Crystal  Space group  System  Functional  Remark  Result  lab value
H3 Li1 Ni2  C2/c  -  a learned potential, quasi-harmonic to first order, on a structure that the potential relaxed and DFT didn't  -  direction-averaged linear CTE at 300 K (MLIP) 30.2 10⁻⁶/K; Grüneisen γ (300 K, ML potential) 2.50; MLIP-predicted isochoric thermal pressure coefficient at 300 K 9.53 MPa/K  -
Cu1 K1 Se3 Th1  Cmcm  gap: HSE06, wavelength: 589, thickness: 500  an independent-particle absorption spectrum (r2SCAN, shifted to HSE06's gap)  -  computed absorption onset offset E_onset − Eg 0.44 eV; variation of the optical absorption onset with polarisation 0.37 eV; α(589 nm) 0.00 per μm; theoretical maximum solar cell efficiency for a film 500 nm thick 4.9 %; RI at 589 nm 2.59; birefringence value (Δn) at λ = 589 nm 0.302  -
Re2 Ta1 Te3  Pm  -  r2SCAN+rVV10  -  V/N 27 Å^3/atom  -
Al1 Ga1 In1 N3  P3m1  -  PBEsol  -  hole effective mass (harmonic mean over directions) 0.504 mₑ  -
Co5 Fe2  -  (100) film, thickness ≈ 8 Å, indexed as {310} in the underlying cubic cell, Ru substituted for the outermost Fe  r2SCAN  -  magnetic moment per atom 2.0 μB per atom  -
CsZnF3  Pm-3m  -  r2SCAN  -  formation energy from the elements -2.8 eV/atom  -
PtAu  P4/mmm  -  PBE  -  V/N 17 Å^3/atom  -
Mn1 O2 Rb1  C2/m  -  r2SCAN+rVV10  -  ρ 5.11 g/cm^3; E_coh per atom 4.41 eV/atom  -
Cl1 F2 Lu3 O3  P3̄m1  -  PBE  -  magnetic moment per atom 0.0 μB per atom  -
Ba2 O1 S1  P4/mmm  -  LDA  -  computed band gap 1.5 eV  -
hexagonal CdS  -  -  PBEsol  -  θD from the mean sound velocity 217.8 K  Debye temperature = 216 K (calorimetric, low-temperature limit, T = 0; Mn impurity present)
Cu1 Ga1 Li1 Sc1  F4̄3m  -  r2SCAN  -  formation energy from the elements -0.4 eV/atom  -
Ag1 La1 Sb2  P4/nmm  -  PET-OMAD-S (machine-learned potential)  -  Voigt–Reuss–Hill shear modulus 28.71 GPa; modulus of elasticity (Hill average) 75.28 GPa; elastic constant C11 108.9 GPa; elastic constant C12 58.09 GPa; elastic constant C13 44.72 GPa; elastic constant C33 90.90 GPa  -
C5 Mo1 Ti4  R3̄m  -  r2SCAN  -  V/N 10 Å^3/atom  -
ilmenite-type MnSnO₃  -  -  r2SCAN+U  -  ρ 6.08 g/cm^3; E_hull (compound itself excluded from the hull) 1 meV per atom  -
Mg2Co5SiB2  P4/mbm  -  r2SCAN  -  V/N 10 Å^3/atom  -
Cl1 N1 Th1  P4/nmm  -  DD-r2SCANH with spin-orbit coupling  -  minimum direct energy gap less the fundamental gap with the dielectric-dependent hybrid DD-r²SCANH 0.31 eV  -
thortveitite-type Sc₂Si₂O₇(110) slab  -  thickness t = 15.2 Å  PBEsol  -  surface formation energy 1.0 J m-2  -
Mg1 O1  Fm3̄m  -  PBE  -  V/N 10 Å^3/atom  volume = 9.34 Å³/atom (diffraction)
NaAgS  Cmcm  -  HSEsol  -  formation energy from the elements -0.7 eV/atom  -
Li2 O5 Si2  Ccc2  -  PBE  -  computed max. energy gap near EF 5.458 eV; computed energy gap between occupied and unoccupied states 5.458 eV  -
Be1 Mg1 Te3 Zn1  P3m1  -  PBE  without LO-TO splitting  highest-frequency Γ mode without LO–TO splitting 458 1/cm  -
ferroselite (FeSe₂)  -  -  HSEsol  -  computed smallest valence-to-conduction band gap at the same k-point 2.051 eV  -
Pd1 Sr1  Cmcm  -  PET-OMAD-S (machine-learned potential)  -  bulk elastic modulus 42 GPa  -
Be1 K4 Sb2  R3̄m  -  PET-OMat-S (machine-learned potential)  -  wavenumber of the lowest-lying optical phonon at the Brillouin zone centre (negative if imaginary) 27.36 1/cm  -
C1 Hf1 N1 Ta1  P3m1  -  r2SCAN  -  formation energy from the elements -1.2 eV/atom  -
KCaI3  Pnma  -  r2SCAN+rVV10  -  magnetic moment per atom 0.0 μB per atom  -
tetragonal SrTiO3  I4/mcm  -  r2SCAN  without LO-TO splitting  highest-frequency Γ mode without LO–TO splitting 835 1/cm  SrTiO3 (cubic perovskite, Pm-3m): highest zone-centre phonon = 546 cm⁻¹ (earlier experimental reports)
Cs1 Cu1 S1  Cmcm  element: Cu  PET-OMAD, harmonic (on a structure that the potential relaxed and DFT didn't)  -  lowest Γ-point optical phonon frequency from a machine-learned potential (negative if imaginary) 34 1/cm; ML-potential frequency of the top Gamma-point phonon excluding the LO shift 426 1/cm; lowest cell-doubling zone-boundary phonon frequency (MLIP, imaginary modes shown as negative) 19 1/cm; most negative phonon frequency (MLIP, 0 if no imaginary modes) 0 1/cm; maximum phonon frequency (machine-learning potential) 434 1/cm; mean phonon frequency ⟨ω⟩ (MLIP) 135 1/cm  -
Nd1 S3 Tm1  P2₁/m  -  r2SCAN+rVV10  -  formation energy from the elements -2.4 eV/atom  -
fcc Al  -  ε_biax = +1.6% in the (111) plane, all other strains zero  r2SCAN  -  in-plane ρ0 × λ (⊥ c) 5.268 10⁻¹⁶ Ω m²; product of resistivity and electron mean free path along the c direction 5.348 10⁻¹⁶ Ω m²; ΔE vs. the undeformed cell 5.350 meV per atom; mean biaxial stress (tension positive) 3.212 GPa  -
4H-SiC:Al ([Al] = 10^20.15 cm⁻³, growth temperature 2100 °C, anion share 1)  -  -  HSE06 defect energies in mass action  in holes, at the solubility limit  log10 of the doping limit in cm⁻³ 19.20  -